formula & space group & case & observed & theory & remark & result \\
\hline
IrGaSn & I4/mmm & - & - & r²SCAN & - & Sn 5s orbital occupancy per atom 1.3; centre of gravity of the occupied Sn 5s states with respect to the Fermi energy -8.15 eV; Sn 5p orbital occupancy per atom 2.5; centre of gravity of the occupied Sn 5p states with respect to the Fermi energy -4.21 eV \\
cubic Ra$_{2}$NiPaO$_{6}$ & Fm$\bar{3}$m, No. 225 & - & - & r²SCAN+U & - & on-site magnetic moment m_Ni 1.45 Bohr magnetons; on-site magnetic moment m_O -0.08 Bohr magnetons \\
trigonal W$_{5}$VN$_{6}$ & P3m1, No. 156 & - & - & GGA-PBEsol & - & mean atomic volume 11.4 A^3/atom \\
CaZr2Ir2 & I4/mmm & (001) surface & - & r²SCAN & - & work function φ 2.99 eV \\
monoclinic C$_{10}$H$_{10}$Cl$_{2}$N$_{2}$O$_{2}$ & P2$_{1}$, No. 4 & - & - & r²SCAN+rVV10 & - & distance to the convex hull 334 meV atom⁻¹; cohesive energy (E$_{coh}$) 4.75 eV per atom; crystal density 1.58 g/cm^3 \\
half-Heusler TaRhSn & - & - & - & r²SCAN+rVV10 & - & net spin moment 0.00 μB/atom \\
orthorhombic LaGa$_{2}$Al$_{4}$ & Cmmm, No. 65 & (100) surface, 6.3-Å-thick slab & - & HSE & - & calculated band-gap energy 0.00 eV \\
Yb5Re2O12 & C2/m & - & - & r²SCAN & - & closest Re–O contact distance 1.90 Å; closest Yb–O contact distance 2.19 Å \\
BaNi3Ge2 & P63/mmc & - & - & r²SCAN & - & calculated band-gap energy 0.00 eV \\
NaAg2UCl8 & P-1 & - & - & r²SCAN+U shifted to the HSE06 gap & - & 589 nm refractive index along an indicatrix axis inclined at 56° to a 1.59; refractive index at 589 nm in a direction 35° from the b axis 1.90; 589 nm refractive index along an indicatrix axis inclined at 36° to a 2.16 \\
Fm-3m NiSi2(111) on F-43m BP(111)B, fit 2 & - & - & - & r²SCAN+rVV10 & - & minimum distance across the interface d$_{min}$ 1.87 Å; interface dipole -0.441 eV \\
orthorhombic Mg$_{6}$TiO$_{8}$ & Cmcm, No. 63 & ion: Mg, by: vacancy, directions: 1 & - & a learned potential (on structures that it relaxed and DFT didn't) & - & Mg vacancy migration barrier along the lowest-energy path (machine-learning potential) 0.87 eV \\
trigonal Sn$_{6}$GeC$_{5}$ & P3m1, No. 156 & - & - & SCAN & - & electronic density of states near the Fermi level (within about 0.4 eV) 0.286 states/eV per atom \\
Mo(110) in contact with Pd$_{2}$Si(0001) (Fe2P structure) & - & - & - & r²SCAN+rVV10 & - & interfacial cleavage energy 3.66 J/m^2; effective work of adhesion min(W$_{sep}$, 2γ_metal) 3.66 J/m^2; equilibrium wetting angle θ$_{eq}$ 85 deg; interlayer distance at the interface 2.04 Å \\
rhombohedral RbLaSe$_{2}$ & R$\bar{3}$m, No. 166 & - & - & GGA-PBEsol & - & second-order elastic constant C$_{13}$ 21.43 GPa; second-order elastic constant C$_{33}$ 52.57 GPa; second-order elastic constant C$_{44}$ 20.28 GPa; VRH Poisson's ratio 0.260; polycrystalline P-wave velocity 3.563 km s⁻¹; S-wave velocity of the polycrystalline material 2.031 km s⁻¹ \\
rhombohedral CuInSn$_{2}$O$_{6}$ & R3, No. 146 & - & - & r²SCAN & - & mean atomic volume 12.4 A^3/atom \\
Al17O21N3 & P1 & electrons & - & r²SCAN+SOC & - & Seebeck coefficient α for a doping density of 1e+18/cm³ at 300 K -373 uV/K; Seebeck coefficient α for a doping density of 1e+19/cm³ at 300 K -185 uV/K; Seebeck coefficient α for a doping density of 1e+20/cm³ at 300 K -55 uV/K \\
AlB2-type CaSi$_{2}$ & - & under 2.5 GPa pressure & CaSi2 (layered Zintl phase, R-3m) at ambient pressure: highest zone-centre phonon = 415 cm⁻¹ (powder, Raman spectroscopy) & DFT-LDA & without LO-TO splitting & ω$_{max}$(Γ) 448 cm^-1 \\
tetragonal CuGaTe$_{2}$(110)/cubic GaSb(110) & - & - & - & r²SCAN+rVV10 with HSE06 band edges & this method missed its lab check & ΔE$_{c}$ (CuGaTe$_{2}$ relative to GaSb) 0.23 eV \\
hexagonal Ca$_{3}$Bi$_{2}$Sb & P6$_{3}$/mcm, No. 193 & - & - & GGA-PBEsol & - & second-order elastic constant C$_{44}$ 22.67 GPa; VRH Poisson's ratio 0.331; polycrystalline P-wave velocity 3.181 km s⁻¹; S-wave velocity of the polycrystalline material 1.599 km s⁻¹; Debye temperature Θ$_{D}$ from the average sound velocity 166.4 K \\
film of tetragonal ZrSiO$_{4}$(100) on cubic BeS(111)B & - & - & - & r²SCAN+rVV10 & - & work of separation (WoS) 1.12 J/m^2; minimum distance across the interface d$_{min}$ 1.55 Å; interface dipole -1.71 eV \\
monoclinic CaNb$_{2}$O(P$_{4}$O$_{13}$)(P$_{2}$O$_{7}$) & C2/m, No. 12 & - & - & r²SCAN & - & effective mass of electrons 1.70 m₀ \\
monoclinic LaMg$_{9}$Rh$_{3}$ & C2/m, No. 12 & Mg vacancy diffusion, path: the easiest that leads in all three directions & - & r²SCAN on a learned potential's paths & - & migration barrier E$_{m}$ for 3D percolation 0.61 eV \\
monoclinic K$_{2}$CoF$_{2}$Br$_{2}$ & C2/m, No. 12 & biaxial ε$_{∥}$ = -1%, (001) plane & - & HSE & - & largest local spin magnetic moment μ$_{spin}$ 2.627 Bohr magnetons; elastic strain energy 0.697 meV atom⁻¹; average in-plane stress (tensile positive) -0.480 GPa \\
monoclinic Na$_{2}$Sc$_{2}$ZrSe$_{6}$ & C2/m, No. 12 & - & - & HSE & - & calculated direct gap E$_{g}$^dir 2.55 eV; bandgap calculated with spin–orbit coupling (SOC) 1.58 eV; calculated smallest direct gap including spin–orbit coupling (SOC) 2.36 eV \\
lithium niobite (LiNbO$_{2}$) & - & vacancy on the Li sublattice, in the growth limit that most favours this defect & - & r²SCAN with HSE06 band edges & - & ΔE$_{f}$(q = 0) with the Fermi energy at the VBM 0.58 eV; ΔE$_{f}$(q = -1) with the Fermi energy at the VBM 0.63 eV \\
monoclinic Zr$_{2}$VNi$_{4}$As$_{4}$ & Pm, No. 6 & - & - & r²SCAN & - & compression modulus 139 GPa \\
triclinic Li$_{4}$P$_{2}$O$_{7}$ & P$\bar{1}$, No. 2 & - & - & GW (G0W0 from r²SCAN) & - & calculated direct gap E$_{g}$^dir 9.65 eV; Z factor at the valence band edge 0.82; CBM quasiparticle weight Z 0.88 \\
Cmcm NbB(010) on Immm Nb3B4(001) & - & - & - & r²SCAN+rVV10 & - & work of separation (WoS) 7.30 J/m^2; minimum distance across the interface d$_{min}$ 2.57 Å; contact potential difference Φ(NbB) − Φ(Nb$_{3}$B$_{4}$) 0.0301 eV \\
orthorhombic SrMnO(BO$_{3}$) & Pnma, No. 62 & - & - & r²SCAN+U & - & mean on-site force constant Φ$_{ii}$ of Sr 127 N/m; mean on-site force constant Φ$_{ii}$ of Mn 345 N/m; mean on-site force constant Φ$_{ii}$ of B 582 N/m; mean on-site force constant Φ$_{ii}$ of O 285 N/m \\
rhombohedral YPuAs$_{2}$ & R$\bar{3}$m, No. 166 & - & - & r²SCAN & - & average Bader volume of Y 15.8 Å3; average Bader volume of Pu 21.8 Å3; average Bader volume of As 32.3 Å3 \\
orthorhombic LaMg$_{2}$NbN$_{4}$ & Pmn2$_{1}$, No. 31 & Li incorporated on the Mg sublattice, in the growth limit that most favours this defect & - & r²SCAN with HSE06 band edges & further charges may be stable & ΔE$_{f}$(q = +1) with the Fermi energy at the VBM 2.06 eV; ΔE$_{f}$(q = 0) with the Fermi energy at the VBM 2.31 eV; ΔE$_{f}$(q = -1) with the Fermi energy at the VBM 2.69 eV \\